r2SCAN+U predicts that CeCr(AsO4)2 (P-3, #147) has a distance to the convex hull of 75 meV per atom and a mass per unit volume of 5.10 g/cc.
r2SCAN + SOC gives YCoGa (C2/m, #12) an orbital moment μL of Co for b-axis magnetisation of 0.058 μ_B.
r2SCAN+rVV10 gives Tl3CePu2S6 (C2/m, #12) a net magnetization of 0.92 Bohr magnetons per atom.
r²SCAN gives Zr3GaN (Cmcm, #63) a D(E) averaged from about 0.2 eV below to about 0.2 eV above EF of 0.528 states/eV per atom.
perturbation theory (r2SCAN) gives MgZn2O3 (Cmc21, #36) an electronic dielectric constant supplied to AMSET of 3.6.
r²SCAN predicts that electron self-trapping in AgAsTeO6 (P-31c, #163) (remark: no self-trapped carrier was found) has an EST of 0.00 eV.
r²SCAN predicts that La3O4Br (Cmcm) has a mean phonon frequency ⟨ω⟩ for La atoms of 141 cm-1, a mean phonon frequency ⟨ω⟩ for O atoms of 346 cm-1 and a mean phonon frequency ⟨ω⟩ for Br atoms of 76 cm-1.
LDA predicts that Hf6Ta3Sn4C6 (P-3m1) has a formation energy from the elements of -0.78 eV/atom.
r²SCAN predicts that CrPd5Cu2 (I4/mmm) (remark: not the ground state) has a D(E) averaged from about 0.2 eV below to about 0.2 eV above EF of 0.947 states/eV per atom, a spin polarization near EF of 38.49 %, a Hill shear modulus of 54.50 GPa, an E_VRH of 147.6 GPa, an elastic stiffness c11 of 218.9 GPa and an elastic stiffness c12 of 135.3 GPa.
HSE06 gives Sr2Bi2O2S3 (C2/m) a unit cell dimension a of 13.14 Å, a length of lattice vector b of 3.975 Å, a c-axis length of 9.558 Å, a mass per unit volume of 5.820 g/cc, a mean nearest-neighbor separation of 2.393 Å and a β angle of the conventional unit cell of 124.5 degrees.
r²SCAN gives Ag2HgSiSe3Te (Cm, #8) (biaxially strained by +1.5% in the (001) plane, cell otherwise fixed) a minimum optical phonon frequency ω_min at the Γ point (imaginary modes negative) of 14.59 cm-1.
r²SCAN predicts that the (031) surface of Pt6Cu3H (Pmmn) has an E_surf of 1.41 J/m^2.
r²SCAN gives Ti3InO (Pm-3m, #221) a Drude plasma frequency of 3.89 eV, a square root of the mean-square Fermi velocity of 3.70 ×10⁵ m/s, a ρλ of 12.2 ×10⁻¹⁶ Ω m² and a current spin polarisation P of 13 %.
r²SCAN predicts that Zr2CuAl3 (P6/mmm, #191) has an average atomic basin volume of zirconium from Bader analysis of 16.0 Å^3, an average atomic basin volume of copper from Bader analysis of 20.5 Å^3 and an average atomic basin volume of aluminum from Bader analysis of 17.3 Å^3.
PET-OMat-S (machine-learned potential) gives MoTaNbC3 (P4mm) a minimum optical phonon frequency ω_min at the Γ point (imaginary modes negative) of -36.91 cm-1.
r2SCAN+rVV10 shifted to the HSE06 gap predicts that C26H6F4N4S4 (P-1, #2) has a refractive index (589 nm, 44° from c) of 0.50, a refractive index at 589 nm in a direction 24° from the a axis of 1.00 and a refractive index at 589 nm for light polarized at 33° to b of 2.24.
r2SCAN+rVV10 with HSE06 band edges predicts that a bilayer with tungsten sulfoselenide on top of tungsten diselenide (remark: this method failed a lab check: barrier for holes) has a valence band offset ΔEv (positive if lower in WSeS) of 0.643 eV.
r2SCAN+rVV10 predicts that Cs2RhSe2 (Immm, #71) has a first-neighbor distance r(Rh–Se) of 2.48 Å and a first-neighbor distance r(Cs–Se) of 3.62 Å.
HSE06 gives silicon scandium oxide glass (Si0.85Sc0.15O1.925) (remark: a learned potential made the glass) a computed bandgap energy with band tails included of 5.877 eV.
MS2 predicts that Cd2Re2O7 (Fd-3m, #227) has an average volume per atom of 12.1 A^3/atom. Experiment gives Cd2Re2O7 (Fd-3m) a volume of 12.13 Å³/atom (diffraction).
PBE0 predicts that SnPb2O4 (P1, #1) (+3% (001) biaxial strain) has a computed Eg of 3.39 eV.
r²SCAN gives Hf3Se4 (C2/m, #12) a mean Bader effective charge QB of Hf of 1.64 e and a mean Bader effective charge QB of Se of -1.23 e.
HSE06 gives LaCuCl4 (I41/amd, #141) a computed Eg of 4.22 eV.
r²SCAN gives KAcCuO3 (C2/m, #12) a magnitude of the Cu spin magnetic moment with spin-orbit coupling of 0.45 μ_B.
r2SCAN+rVV10 gives Rb2Y2UTe6 (C2/m, #12) a mean Bader effective charge QB of Rb of 0.80 e, a mean Bader effective charge QB of Y of 1.87 e, a mean Bader effective charge QB of U of 1.81 e and a mean Bader effective charge QB of Te of -1.19 e.
r²SCAN gives BaScIn2 (P4/mmm, #123) a 450 nm reflectance of 47 %, a 550 nm reflectance of 56 %, a 633 nm reflectance of 59 % and a 650 nm reflectance of 60 %.
r2SCAN shifted to the HSE06 gap gives LiBiO3 (Pccn, #56) a computed excess of the optical onset over the energy gap of 0.36 eV, a threshold energy for direct absorption of 10 per micrometer of 2.78 eV, a direct optical absorption coefficient α at λ = 589 nm of 2.2 per μm and a maximum theoretical PV efficiency for a 0.5-micrometer-thick absorber (direct absorption only) of 21.0 %.
r2SCAN+U and HSE06 predicts that SrLaCrO4 (I4mm, #107) has a static dielectric constant of 21.0.
r²SCAN gives Rb3Cd2Cl2F5 (I4/mmm, #139) a first-neighbor distance r(Cd–F) of 2.19 Å, a first-neighbor distance r(Cd–Cl) of 2.56 Å and a first-neighbor distance r(Rb–F) of 3.03 Å.
r²SCAN predicts that VFeIr2 (P4/mmm, #123) has a worst-axis resistivity scaling figure of merit ρ0 × λ of 10.1 ×10⁻¹⁶ Ω m² and a current spin polarisation P of -25 %.
r²SCAN predicts that SrAgP3O9 (P-1, #2) has an effective hole mass 7° away from the [01−1] direction of 7.0 m_e, an effective hole mass 10° away from the [011] direction of 10 m_e and a hole effective mass mh* at 5° from [100] of 27 m_e.
HSE06 gives a Sc2InAl2N5(010) slab (Imm2, #44) (film thickness 4.4 Å) a VBM depth below vacuum of 4.63 eV.